First-principles data

* SiS2 (space group P6322, no. 182): HSE06 (remark: without LO-TO splitting) top optical phonon 641 cm⁻¹ [measured: SiS2 (bulk chain structure of edge-sharing tetrahedra, Ibam): highest zone-centre phonon = 630 cm⁻¹ (Raman)]
* Cs2B12Cl12 (space group R-3, no. 148): r2SCAN (remark: without LO-TO splitting) top optical phonon 1053 cm⁻¹